hybrid DFT (HSE06) predicts that B1 K2 Na1 P2 (space group C2/m) has a computed direct band gap of 2.69 eV.

r2SCAN+rVV10 gives Ca1 Cu1 P1 (space group P6$_{3}$/mmc) a mass per unit volume of 4.12 g/cm^3, an energy relative to competing phases of -126 meV per atom and a cohesive energy E$_{c}$ of 4.31 eV per atom.

DFT-PBE gives Mo1 N2 Ta1 (space group P6$_{3}$/mmc) an average DOS within approximately ±0.2 eV of the Fermi level of 0.272 states/eV per atom.

hybrid DFT (HSE06) gives Cd1 F5 Ni1 (space group C2/c) a ΔE$_{f}$ of -2.10 eV per atom.

DFT (r2SCAN) gives C1 N1 Se1 Tl1 (space group P4/nmm) an ε$_{∞}$ of 4.81.

DFT-PBEsol gives Mo1 P3 Ta1 W1 (space group P3m1) a room-temperature resistivity of 17.7 μΩ·cm.

LAK gives a 2D form of Mo1 S2 (isotropic in-plane strain of +2%) a frequency of the lowest Γ-point optical mode (negative values denote imaginary frequencies) of 273.1 cm^-1.

HSE06, on the structure from r2SCAN, of the electrons alone, at long wavelengths predicts that K2Mg(CO3)2 (space group R-3m) has a HSE06-calculated refractive-index anisotropy Δn of 0.149 and a refractive index n (HSE06) of 1.559.

r2SCAN+U gives O5 V2 (space group P4/nmm) a ΔE$_{f}$ of -2.26 eV per atom. In the lab, O5 V2 (Pmmn) shows a formation enthalpy of -2.295 eV/atom (298 K, Kubaschewski thermochemical tables).

MACE-MPA-0 (machine-learned potential) predicts that Au1 Ge1 Lu1 (space group P6$_{3}$mc) (12 GPa) has a cell volume per atom of 18.2 A^3/atom. In experiments on Au1 Ge1 Lu1 (P63mc) at ambient pressure, the volume is 19.68 Å³/atom (diffraction).

the Bethe-Salpeter equation (on r2SCAN's bands) predicts that F6 K1 Mg1 Rh1 (space group Pna2$_{1}$) has a singlet–triplet exchange splitting of the lowest exciton of 585.6 meV, a S$_{1}$ exciton binding energy (BSE) of 4.555 eV and an offset above S$_{1}$ of the lowest singlet exciton that is not optically dark of 3466 meV.

hybrid DFT (HSE06) gives Cl6 Cs1 Th1 Tl1 (space group F$\bar{4}$3m) a computed energy gap of 5.46 eV.

DFT (r2SCAN) gives K2NiF4-type Ba$_{2}$SnO$_{4}$ (4.5 GPa) an electron band mass of 0.40 m0.

hybrid DFT (HSE06) predicts that Sc2InN3 (space group I4/mmm) has a computed energy gap of 1.57 eV.

hybrid DFT (HSE06) gives Ga1 Ge1 N1 Sr2 (space group P2$_{1}$/m) a computed direct band gap of 1.16 eV, a mass per unit volume of 4.70 g/cm^3 and an energy relative to competing phases of -48 meV per atom.

DFT (r2SCAN) gives alpha-AgVO$_{3}$ (space group C2/c) a mass per unit volume of 4.76 g/cm^3, an energy relative to competing phases of 5 meV per atom and a cohesive energy E$_{c}$ of 5.06 eV per atom. Experiment gives AgVO3 (orthorhombic) a density of 5200 kg/m³.

DFT (r2SCAN) gives Sc4B3C (space group Cmcm) (remark: the magnetic order is undecided) a maximum local magnetic moment of 0.20 μ_B, a J$_{s}$ of 0.05 T, an unsigned degree of spin polarisation at E$_{F}$ of 20 % and an E(lowest non-FM order) − E(FM) of 0.0 meV per magnetic atom.

DFT (r2SCAN) gives Ca1 Hf1 O3 (space group R32) a ΔE$_{f}$ of -3.57 eV per atom. When Ca1 Hf1 O3 (Pnma) is measured, the formation enthalpy is -433 kcal/mol (298 K).

r2SCAN+rVV10 predicts that BaAl2Te4 (space group P4/nbm) has an electron band mass of 0.33 m0.

HSE06, on the structure from r2SCAN, of the electrons alone, at long wavelengths gives C2 O2 Tl1 (space group C2/m) a HSE06-calculated refractive-index anisotropy Δn of 0.482 and a refractive index n (HSE06) of 1.926.

r2SCANh gives Ge1 O8 S2 (space group P2$_{1}$/c) a ΔE$_{f}$ of -1.39 eV per atom.

r2SCAN+rVV10 predicts that Cd2InTe2I3 (space group P3m1) has a ΔE$_{f}$ of -0.58 eV per atom.

DFT (r2SCAN) gives Cr1 N2 Ti1 (space group R$\bar{3}$m) a cell volume per atom of 9.2 A^3/atom.

GW (G0W0@PBE) gives rutile GeO$_{2}$ (3 GPa) a computed energy gap of 3.82 eV. As measured, GeO2 (rutile, P42/mnm) at ambient pressure has a band gap of 4.68 eV (10 K, optical absorption).